Computed values

At the DFT-r2SCAN level, the lanthanum yttrium gallium silicide LaYGaSi (No. 38) (remark: metallic, and in good metals electrons carry most of the heat) shows an electronic thermal conductivity by Wiedemann Franz at 300 K of 11 W/(m K), a bulk over shear modulus of 1.47, a longitudinal sound speed of 4.93 km/s, a transverse sound speed of 2.95 km/s, a mean sound speed of 3.26 km/s, a Debye temperature of 332 K and a minimum lattice thermal conductivity of 0.70 W/(m K).

According to DFT-r2SCAN, ZnGaCr4S8 (F-43m) (remark: metallic, and in good metals electrons carry most of the heat) has an electronic thermal conductivity by Wiedemann Franz at 300 K (PBEsol) of 11 W/(m K), a bulk over shear modulus of 1.98, a longitudinal sound speed of 6.04 km/s, a transverse sound speed of 3.32 km/s, a mean sound speed of 3.70 km/s, a Debye temperature of 420 K and a minimum lattice thermal conductivity of 1.0 W/(m K).

According to DFT-r2SCAN, the barium bismuth oxide Ba3Bi4O12 (No. 229) (remark: metallic, and in good metals electrons carry most of the heat) has an electronic thermal conductivity by Wiedemann Franz at 300 K of 15 W/(m K), a bulk over shear modulus of 1.65, a longitudinal sound speed of 5.37 km/s, a transverse sound speed of 3.11 km/s, a mean sound speed of 3.45 km/s, a Debye temperature of 404 K and a minimum lattice thermal conductivity of 1.0 W/(m K).

When Hf3AlN (phase not stated) is measured, the thermal conductivity is 11.7 W/(m K) (ceramic). According to DFT-r2SCAN, Hf3AlN (Cmcm) (at 300 K) (remark: metallic, and in good metals electrons carry most of the heat; the lattice part leaves out scattering by electrons, so may be too high) has an electronic thermal conductivity by Wiedemann Franz at 300 K of 24 W/(m K), a lattice thermal conductivity of 20 W/(m K), an isotopically pure lattice thermal conductivity of 21 W/(m K), a lattice thermal conductivity in 100 nm grains of 11 W/(m K), a lattice thermal diffusivity of 9.0 mm²/s, an isochoric heat capacity of 2.19 MJ/(m³ K) and a heat capacity weighted anharmonic linewidth percent of frequency of 0.23.

At the DFT-r2SCAN level, the titanium niobium phosphide TiNbP (No. 62) (remark: metallic, and in good metals electrons carry most of the heat) shows an electronic thermal conductivity by Wiedemann Franz at 300 K of 21 W/(m K), a bulk over shear modulus of 1.78, a longitudinal sound speed of 7.22 km/s, a transverse sound speed of 4.09 km/s, a mean sound speed of 4.55 km/s, a Debye temperature of 544 K and a minimum lattice thermal conductivity of 1.4 W/(m K).

According to DFT-r2SCAN, the titanium zinc boride Ti3ZnB4 (No. 47) (remark: metallic, and in good metals electrons carry most of the heat) has an electronic thermal conductivity by Wiedemann Franz at 300 K of 43 W/(m K), a bulk over shear modulus of 1.10, a longitudinal sound speed of 9.29 km/s, a transverse sound speed of 5.96 km/s, a mean sound speed of 6.54 km/s, a Debye temperature of 901 K and a minimum lattice thermal conductivity of 2.5 W/(m K).

At the DFT-r2SCAN level, monoclinic Cr3Se4 (remark: metallic, and in good metals electrons carry most of the heat) shows an electronic thermal conductivity by Wiedemann Franz at 300 K (PBEsol) of 12 W/(m K), a bulk over shear modulus of 1.93, a longitudinal sound speed of 4.60 km/s, a transverse sound speed of 2.55 km/s, a mean sound speed of 2.84 km/s, a Debye temperature of 311 K and a minimum lattice thermal conductivity of 0.73 W/(m K).

At the DFT-r2SCAN level, the Pt-Au-Al compound PtAuAl4 (No. 123) (remark: metallic, and in good metals electrons carry most of the heat) shows an electronic thermal conductivity by Wiedemann Franz at 300 K of 110 W/(m K), a bulk over shear modulus of 3.00, a longitudinal sound speed of 4.85 km/s, a transverse sound speed of 2.33 km/s, a mean sound speed of 2.62 km/s, a Debye temperature of 300 K and a minimum lattice thermal conductivity of 0.78 W/(m K).

At the DFT-r2SCAN level, Ni4AgZn5 (P4/mmm) (remark: metallic, and in good metals electrons carry most of the heat) shows an electronic thermal conductivity by Wiedemann Franz at 300 K of 140 W/(m K), a bulk over shear modulus of 2.76, a longitudinal sound speed of 4.96 km/s, a transverse sound speed of 2.45 km/s, a mean sound speed of 2.75 km/s, a Debye temperature of 354 K and a minimum lattice thermal conductivity of 1.0 W/(m K).

According to DFT-r2SCAN, the Sc-Zn compound ScZn12 (No. 139) (remark: metallic, and in good metals electrons carry most of the heat) has an electronic thermal conductivity by Wiedemann Franz at 300 K of 69 W/(m K), a bulk over shear modulus of 1.68, a longitudinal sound speed of 4.93 km/s, a transverse sound speed of 2.84 km/s, a mean sound speed of 3.15 km/s, a Debye temperature of 383 K and a minimum lattice thermal conductivity of 0.98 W/(m K).

According to DFT-r2SCAN, the hafnium sulfide Hf2S (No. 194) (at 300 K) (remark: metallic, and in good metals electrons carry most of the heat; the lattice part leaves out scattering by electrons, so may be too high) has an electronic thermal conductivity by Wiedemann Franz at 300 K of 17 W/(m K), a lattice thermal conductivity of 41 W/(m K), an isotopically pure lattice thermal conductivity of 45 W/(m K), a lattice thermal conductivity in 100 nm grains of 19 W/(m K), a lattice thermal diffusivity of 20 mm²/s, an isochoric heat capacity of 1.99 MJ/(m³ K) and a heat capacity weighted anharmonic linewidth percent of frequency of 0.21.

At the DFT-r2SCAN level, Pd3Ga7 (Im-3m) (remark: metallic, and in good metals electrons carry most of the heat) shows an electronic thermal conductivity by Wiedemann Franz at 300 K of 42 W/(m K), a bulk over shear modulus of 2.30, a longitudinal sound speed of 4.64 km/s, a transverse sound speed of 2.43 km/s, a mean sound speed of 2.72 km/s, a Debye temperature of 316 K and a minimum lattice thermal conductivity of 0.80 W/(m K).

According to DFT-r2SCAN, the Sr-Au-Al compound Sr2AuAl7 (No. 115) (remark: metallic, and in good metals electrons carry most of the heat) has an electronic thermal conductivity by Wiedemann Franz at 300 K of 38 W/(m K), a bulk over shear modulus of 1.77, a longitudinal sound speed of 5.09 km/s, a transverse sound speed of 2.89 km/s, a mean sound speed of 3.22 km/s, a Debye temperature of 343 K and a minimum lattice thermal conductivity of 0.78 W/(m K).

According to DFT-r2SCAN, the Y-Pd-Sn compound Y2PdSn3 (No. 8) (remark: metallic, and in good metals electrons carry most of the heat) has an electronic thermal conductivity by Wiedemann Franz at 300 K of 7.6 W/(m K), a bulk over shear modulus of 2.94, a longitudinal sound speed of 3.92 km/s, a transverse sound speed of 1.90 km/s, a mean sound speed of 2.13 km/s, a Debye temperature of 219 K and a minimum lattice thermal conductivity of 0.51 W/(m K).

At the DFT-r2SCAN level, the zirconium boride Zr2B (No. 166) (remark: metallic, and in good metals electrons carry most of the heat) shows an electronic thermal conductivity by Wiedemann Franz at 300 K of 17 W/(m K), a bulk over shear modulus of 1.93, a longitudinal sound speed of 5.80 km/s, a transverse sound speed of 3.21 km/s, a mean sound speed of 3.57 km/s, a Debye temperature of 414 K and a minimum lattice thermal conductivity of 1.0 W/(m K).

In the lab, BaPdSi3 (I4mm) shows a Debye temperature of 344 K (polycrystal, calorimetric, low-temperature heat capacity). According to DFT-r2SCAN, the barium palladium silicide BaPdSi3 (No. 107) (remark: metallic, and in good metals electrons carry most of the heat) has an electronic thermal conductivity by Wiedemann Franz at 300 K of 28 W/(m K), a bulk over shear modulus of 1.72, a longitudinal sound speed of 5.14 km/s, a transverse sound speed of 2.94 km/s, a mean sound speed of 3.26 km/s, a Debye temperature of 358 K and a minimum lattice thermal conductivity of 0.83 W/(m K).

At the DFT-r2SCAN level, the Mn-Fe-Co compound MnFeCo2 (No. 123) (remark: metallic, and in good metals electrons carry most of the heat) shows an electronic thermal conductivity by Wiedemann Franz at 300 K (PBEsol) of 99 W/(m K), a bulk over shear modulus of 1.64, a longitudinal sound speed of 6.70 km/s, a transverse sound speed of 3.88 km/s, a mean sound speed of 4.31 km/s, a Debye temperature of 569 K and a minimum lattice thermal conductivity of 1.6 W/(m K).

According to DFT-r2SCAN, the Ba-Ag compound BaAg5 (No. 191) (remark: metallic, and in good metals electrons carry most of the heat) has an electronic thermal conductivity by Wiedemann Franz at 300 K of 34 W/(m K), a bulk over shear modulus of 3.84, a longitudinal sound speed of 3.18 km/s, a transverse sound speed of 1.40 km/s, a mean sound speed of 1.58 km/s, a Debye temperature of 166 K and a minimum lattice thermal conductivity of 0.41 W/(m K).

According to DFT-HSE06, AlHf2N MAX phase (remark: without scattering by electrons; metallic, and in good metals electrons carry most of the heat; the lattice part leaves out scattering by electrons, so may be too high) has an electronic thermal conductivity by Wiedemann Franz at 300 K (r2SCAN) of 40.00 W/(m K), a lattice thermal conductivity along a at 300 K by the Boltzmann equation in HSE06 of 32.90 W/(m K), a lattice thermal conductivity along b at 300 K by the Boltzmann equation in HSE06 of 32.90 W/(m K), a lattice thermal conductivity along c at 300 K by the Boltzmann equation in HSE06 of 16.67 W/(m K), a mean lattice thermal conductivity with one isotope of each element at 300 K by the Boltzmann equation in HSE06 of 28.87 W/(m K) and a lattice thermal conductivity in its best direction at 300 K by the Boltzmann equation in HSE06 of 32.90 W/(m K).

According to DFT-r2SCAN, the Sc-Ir-In compound ScIr2In (No. 123) (remark: metallic, and in good metals electrons carry most of the heat) has an electronic thermal conductivity by Wiedemann Franz at 300 K of 71 W/(m K), a bulk over shear modulus of 2.59, a longitudinal sound speed of 4.60 km/s, a transverse sound speed of 2.32 km/s, a mean sound speed of 2.61 km/s, a Debye temperature of 305 K and a minimum lattice thermal conductivity of 0.79 W/(m K).